Calculated properties

When cubic ZnSe(110) on top of tetragonal BaSrTi₂O₆(100) [perovskite (110)] is calculated with r2SCAN+rVV10, the ideal work of separation is 0.89 J m-2, the d_min (film–substrate) is 2.01 Å and the dipole-induced potential shift at the interface is 1.86 eV.

We ran HSE06+BSE on trigonal SrNb₂O₆ (P3̄1m, No. 162) and found that its E_b (lowest direct exciton) is 0.985 eV, its optical gap (lowest bright exciton) is 4.375 eV and its refractive index n at 589 nm with electron-hole interaction is 2.216.

We ran vdW-DF-cx on Sb substituting for P (4-fold site) in RbZn4P3 (R-3m) (1 in 12) (remark: doubtful: it includes the strain energy of another functional's geometry) and found that its substitutional energy is 1.07 eV.

We ran r2SCAN+rVV10 shifted to the HSE06 gap on triclinic TlCu₂ZrCl₈ (P1̄, No. 2) and found that its RI (long-wavelength limit) is 2.20, its ε_inf is 4.85, its refractive index n (λ = 589 nm) is 1.92, its long-wavelength birefringence is 0.469, its refractive-index anisotropy at 589 nm is 0.268 and its threshold energy for direct absorption of 1 per micrometer is 1.04 eV.

When the (001) surface of BaSnF6 (Fm-3m) (13.6 Å film) is calculated with HSE06 hybrid DFT, the valence band maximum below the vacuum level is 10.36 eV.

We ran r2SCAN meta-GGA on SrPt2InGe (P4/nmm) and found that its lightness (L*) is 80, its a* is 2, its CIE 1976 b* coordinate is 7 and its chroma C* is 8.

We ran r2SCAN meta-GGA on TaCo5Ga4 (P4/mmm) and found that its maximum ρλ over the transport axes is 36.2 ×10⁻¹⁶ Ω m².

When the (100) face of tetragonal HfRhNiZn (I4̄m2, No. 119) (8.1 Å film) is calculated with HSE06 hybrid DFT, the work function is 4.21 eV.

When trigonal CsLaGeI₆ (P312, No. 149) is calculated with r2SCAN+rVV10, the energy offset between the first and second valence bands is 0.45 eV.

When orthorhombic TiWN (Imma, No. 74) is calculated with DFT-LDA, the heat of formation is -1.07 eV/atom.

When C on P's site in K2LiAlP2 (Ibam) is calculated with r2SCAN with HSE06 band edges, the photoluminescence linewidth at 300 K for recombination of a conduction-band electron with the defect in charge state 0 is 0.34 eV.

We ran r2SCAN meta-GGA on Zn5Fe5GaGeS16 (P1) (remark: the magnetic order is undecided) and found that its maximum atomic magnetic moment μ_max is 3.51 μB, its magnetic polarization J is 0.10 T and its energetic preference for ferromagnetism over the lowest-lying alternative ordering is -470 meV per magnetic atom.

When orthorhombic C₁₀H₆N₄O₄ (Fmmm, No. 69) is calculated with MACE-MPA-0 (machine-learned potential) (remark: doubtful: it includes the strain energy of another functional's geometry), the heat of formation is -0.45 eV/atom.

We ran r2SCAN+U+rVV10 on tetragonal FeSb₂O₄ (P4₂/mbc, No. 135) and found that its incompressibility is 58 GPa. When it is measured, the bulk modulus is 49 GPa (298 K, high-pressure X-ray powder diffraction).

When CsCl-type HoHg(100) on top of cubic KBr(100) is calculated with r2SCAN+rVV10, the d_min (film–substrate) is 3.04 Å and the dipole-induced potential shift at the interface is 2.04 eV.

When Ta6W5Ir (Immm) is calculated with r2SCAN meta-GGA, the Fermi-level density of states is 0.43 per eV per atom.

When trigonal VTiSn₂C₄ (P3m1, No. 156) is calculated with r2SCAN meta-GGA, the mean density of states in a window of roughly ±0.2 eV centred on E_F is 0.330 states/eV per atom.

When tetragonal TiNbPdAl (P4mm, No. 99) is calculated with r2SCAN meta-GGA, the logarithmic volume derivative of the magnetic moment is 3.35 and the bulk modulus −V(∂P/∂V) is 158 GPa.

When K3AlGa2O6 (C2/m) is calculated with DFT (PBEsol), the frequency of the lowest Γ-point optical mode (negative values denote imaginary frequencies) is 124.9 cm⁻¹, the average electronic part of the relative permittivity is 3.619 and the n_avg (long-wavelength limit, mean over directions) is 1.903.

We ran r2SCAN+U on rhombohedral SrCo(SeO₄)₂ (R3̄, No. 148) and found that its mass-specific isochoric heat capacity at 298 K is 0.513 kJ/(kg K).

We ran r2SCAN shifted to the HSE06 gap on cubic TiPtSi (F4̄3m, No. 216) and found that its coefficient of direct absorption for 589 nm light is 0.00 per μm and its ideal PCE at 0.5 μm absorber thickness (direct transitions only) is 5.4 %.

When Ti8GeSb2 (C2/m) is calculated with r2SCAN meta-GGA, the calculated band gap is 0.00 eV.

When cubic Co₂FeSi (Fm3̄m, No. 225) is calculated with vdW-DF2, the Co spin magnetic moment m_s is 1.37 μB and the Fe spin magnetic moment m_s is 2.78 μB. In the lab, it shows an ordered moment of 1.2 μB (L2_1 full Heusler, for Co, 300 K, XMCD at L2) and an ordered moment of 2.6 μB (L2_1 full Heusler, for Fe, 300 K, XMCD at L2).

We ran r2SCAN meta-GGA on GdTa3O9 (C2/m) and found that its phonon cut-off frequency ν_max is 940 cm⁻¹, its maximum ω_LO(Γ) is 940 cm⁻¹, its phonon band center is 369 cm⁻¹, its Debye temperature from the first moment of the phonon density of states is 708 K, its widest gap in the phonon density of states is 0 cm⁻¹ and its vibrational zero-point energy is 68.7 meV/atom.

When MgAlB4 (Cmmm) is calculated with r2SCAN meta-GGA, the cell volume per atom is 9.3 Å³/atom.

When the (11̄0) face of triclinic BiMn₃O₆ (P1̄, No. 2) is calculated with r2SCAN meta-GGA, the surface formation energy is 0.65 J m-2.

We ran HSE06 + SOC on holes in the valence band of rhombohedral Y₂(CN₂)₃ (R3̄c, No. 167) and found that its Seebeck coefficient α for a doping density of 1e+18/cm³ at 300 K is 772 μV/K, its Seebeck coefficient α for a doping density of 1e+19/cm³ at 300 K is 574 μV/K, its Seebeck coefficient α for a doping density of 1e+20/cm³ at 300 K is 376 μV/K and its Seebeck coefficient α for a doping density of 1e+21/cm³ at 300 K is 179 μV/K.

We ran band alignment in G0W0 (on r2SCAN's bands) on the (0001) face of trigonal InCrNbO₇ (P3̄, No. 147) and found that its E_vac − E_VBM at the G0W0 level is 9.84 eV and its electron affinity χ of the lowest-energy surface from G_0W_0 is 5.78 eV.

We ran r2SCAN meta-GGA on monoclinic Pd₄Sn₃Si (Pm, No. 6) and found that its maximum ρλ over the transport axes is 19.2 ×10⁻¹⁶ Ω m².

We ran optB88-vdW on monoclinic Hf₃TaS₆TeSe (Cm, No. 8) and found that its heat of formation is -1.54 eV/atom.

When hexagonal Hf₂Fe₃Ir (P6₃/mmc, No. 194) is calculated with r2SCAN meta-GGA, the lightness (L*) is 81, the a* is 1, the CIE 1976 b* coordinate is 1 and the chroma C* is 1.

When cubic K₂YbCuCl₆ (Fm3̄m, No. 225) is calculated with r2SCAN+rVV10, the DOS(E_F) (with SOC) is 0.53 per eV per atom.